r2SCAN+rVV10 predicts that MgS2O6F2 (space group P-3) has a shear modulus of 18.6 GPa, a Young's modulus (Y) of 43.8 GPa, a Poisson's ratio ν of 0.18, a crystal density of 2.58 g/cm3, a K of 22.2 GPa and an elastic anisotropy index Aᵁ of 1.7.
SevenNet-0 (machine-learned potential) gives Ni2CuIn (space group Fm-3m) a lowest optical phonon frequency at Γ (imaginary shown as negative) of 138.1 cm^-1.
r2SCAN+rVV10 predicts that In4Te3 (space group Pnnm) (at 300 kelvin) has a κL along a in a single 100 nm grain of 0.43 W m⁻¹ K⁻¹, a lattice thermal conductivity along the b axis within a single 100 nm grain of 0.39 W m⁻¹ K⁻¹ and a lattice thermal conductivity along the c axis within a single 100 nm grain of 0.70 W m⁻¹ K⁻¹.
r2SCAN predicts that CaMg8B12O3 (space group P3m1) has a computed band gap of 0.00 eV.
PBEsol+D3(BJ) predicts that the (010) RbK2I3 surface (space group Immm) (10.7 Å thin film) has a surface ionisation energy of 5.65 eV.
r2SCAN with HSE06 band edges gives substitutional Sb on the Sn site in ordered Sn0.25Ge0.75O2 (space group Immm) (remark: further charges may be stable) a (+/0) level relative to the valence band maximum of 3.26 eV and a donor ionization energy (+/0) of 0.02 eV.
r2SCAN+U and HSE06 gives K3MnO4 (space group I-42m) a vibrational frequency with the highest IR intensity of 753 cm^-1, an intensity of the strongest infrared line of 1611 km/mol, an IR intensity summed over all modes of 3289 km/mol and a highest polar longitudinal optical phonon frequency of 825 cm^-1.
r2SCAN+U predicts that MgNiPt2O6 (space group Cmmm) has a C11 of 356 GPa, a C12 of 136 GPa, a C13 of 113 GPa, a C22 of 409 GPa, a C23 of 166 GPa and a C33 of 381 GPa.
DD-RSH-CAM gives a F vacancy in CdPdF6 (space group R-3) a (+/0) level relative to the valence band maximum of 2.97 eV and a donor ionization energy (+/0) of 4.31 eV.
LDA predicts that CoPd7 (space group Fm-3m) (constrained to the CoFe7 lattice) has a density of states within about 0.2 eV of the Fermi energy of 1.464 states/eV per atom, a degree of spin polarisation around EF of -34.33 % and a highest spin magnetic moment among all atomic sites of 1.855 μ_B.
r2SCAN shifted to the HSE06 gap predicts that SrPb2Br6·5H2O (space group C2/c) has a static index of refraction (electronic only) of 1.95, an electronic contribution to the dielectric constant of 3.79, a refractive index n (λ = 589 nm) of 2.01, an optical birefringence (λ → ∞) of 0.028, a birefringence value (Δn) at λ = 589 nm of 0.034 and an Abbe's number of 20.
r2SCAN predicts that CsBe4(BO3)3 (space group Pnma) (at 300 K) has a median free path of the heat carriers of 9.6 nm, a median group velocity of heat-carrying phonons of 2.4 km/s and a median τph (heat carriers) of 3.4 ps.
HSE06 predicts that the (100) surface of CsSeCN (space group Pnma) (ending in Se over CsC, from the bulk band edges) has a surface electron affinity χ of 1.02 eV.
r2SCAN gives the (13-1) Zr15N16 surface (space group P-1) (slab: large) a hydrogen adsorption energy calculated with the r²SCAN functional of -0.275 eV.
r2SCAN+rVV10 predicts that Cu2Hg2Cd2In2SnS9 (space group P1) has a mean atomic volume of 23.5 A^3/atom.
r2SCAN gives ScMgPd2Ga2 (space group P-3m1) (remark: metallic, and in good metals electrons carry most of the heat) a bulk-to-shear modulus ratio of 2.63, a longitudinal acoustic velocity of 4.77 km/s, a transverse wave speed cT of 2.40 km/s, a mean sound velocity vm of 2.69 km/s, a characteristic Debye temperature Θ of 313 K and a theoretical minimum κL of 0.81 W m⁻¹ K⁻¹.
r2SCAN gives Cr2TiS4 (space group C2/m) an avg. Bader vol. (Cr) of 9.9 Å3, an avg. Bader vol. (Ti) of 10.3 Å3 and an avg. Bader vol. (S) of 23.2 Å3.
r2SCAN predicts that ordered Fe3Sn0.5Ge0.5 (space group P4/mmm) (constrained to the Fe6GaGe lattice) has a magnetic moment per atom of 1.88 μB/atom.
r2SCAN gives grossite CaAl4O7 a κph,a (300 K, r2SCAN BTE) of 8.82 W m⁻¹ K⁻¹, a κL along b at room temperature (r2SCAN, phonon BTE) of 8.03 W m⁻¹ K⁻¹, a c-axis κ_lat at room temperature from first-principles Boltzmann transport (r²SCAN) of 11.86 W m⁻¹ K⁻¹, a r2SCAN BTE mean free path Λ50 at 50% thermal conductivity accumulation at room temperature of 39.4 nm, an average lattice thermal conductivity κL at room temperature without isotope scattering (Boltzmann transport equation, r2SCAN) of 9.73 W m⁻¹ K⁻¹ and a four-phonon (4ph) share of scattering among the phonons responsible for heat transport at room temperature from the Peierls–Boltzmann equation in r2SCAN of 6.3 %.
r2SCAN gives a random alloy of Ga1.75As0.25O3 (space group C2/m) an enthalpy of formation of -1.90 eV atom⁻¹.
r2SCAN gives alpha-BiB3O6 (remark: signs depend on the cell's orientation) a piezoelectric charge coefficient d14 of -15.6 pC/N, a piezoelectric charge coefficient d16 of -11.6 pC/N, a piezoelectric charge coefficient d21 of 13.3 pC/N, a piezoelectric charge coefficient d22 of -39.3 pC/N, a piezoelectric charge coefficient d23 of 0.2 pC/N and a piezoelectric charge coefficient d25 of 16.9 pC/N.
r2SCAN+rVV10 predicts that IrNb3S8 (space group C2/m) has a 450 nm reflectance of 27 %, a 550 nm reflectance of 33 %, a 633 nm reflectance of 33 % and a 650 nm reflectance of 33 %.
r2SCAN gives β-Na2ThF6 an electronic contribution to the dielectric constant of 2.29, a phonon contribution to the static permittivity of 11.8, an index of refraction (n) of 1.51, a birefringence of 0.047, a reflectance R (hν < Eg) of 0.042 and an optical polarizability of 8.42 Å³ per formula unit.
HSE06 predicts that Cu3SbSe3 (space group Pnma) has a computed band gap of 1.32 eV. In the lab, it shows an optical gap of 0.95 eV (roughly, from a Tauc plot for an indirect gap, at room temperature, by optical absorption, on a powder).
r2SCAN gives CuZn2Ga8 (space group P4/mmm) an interband contribution to ε2 at 3 eV of 6.9 and an interband contribution to ε2 at 5 eV of 1.9.
HSE06 predicts that FrCsPb2F6 (space group Fm-3m) ((111) in-plane biaxial strain of -2.4%) (remark: without LO-TO splitting) has an ω_max(Γ) of 425 cm^-1.
r2SCAN+rVV10 predicts that Cs2BaCd2S4 (space group C2/m) has a conduction-band density-of-states effective mass of 0.32 m_e, a conduction-band effective DOS at room temperature of 4.6e+18 cm^-3, an energy separation to the next conduction band of 0.81 eV, a hole mass of 1.9 m_e, an effective hole mass for density of states calculations of 5.5 m_e and an effective valence band density of states (300 K) of 3.2e+20 cm^-3.
r2SCAN+U+rVV10 gives KCdVCl6 (space group Cc) a conduction-band density-of-states effective mass of 13 m_e, a conduction-band effective DOS at room temperature of 1.2e+21 cm^-3, an energy separation to the next conduction band of the same spin of 0.00 eV, a hole mass of 18 m_e, an effective hole mass for density of states calculations of 11 m_e and an effective valence band density of states (300 K) of 8.6e+20 cm^-3.
r2SCAN+rVV10 gives Ba2Pd4Bi3As (space group P-4m2) a computed E_gap with SO coupling of 0.00 eV.
r2SCAN+rVV10 predicts that Na2Al2Te3S (space group C2) has a 3p-projected electron count per Al site in the occupied bands of 1.8, a 5s-projected electron count per Te site in the occupied bands of 1.7, a normalized first moment of the occupied Te 5s projected density of states about the VBM of -10.34 eV, a 5p-projected electron count per Te site in the occupied bands of 4.7, a normalized first moment of the occupied Te 5p projected density of states about the VBM of -1.58 eV and a 3p-projected electron count per S site in the occupied bands of 4.9.
r2SCAN gives the (10-10) W2N surface (space group P63/mmc) (outermost layer W2N, subsurface W2N) a surface energy σ of 3.04 J/m².
r2SCAN+rVV10 predicts that I4/mcm Ta5Si3(211) on R-3m MgB9N(10-11) (remark: this method failed a lab check: work of separation) has an ideal work of separation (W_sep) of 3.93 J/m².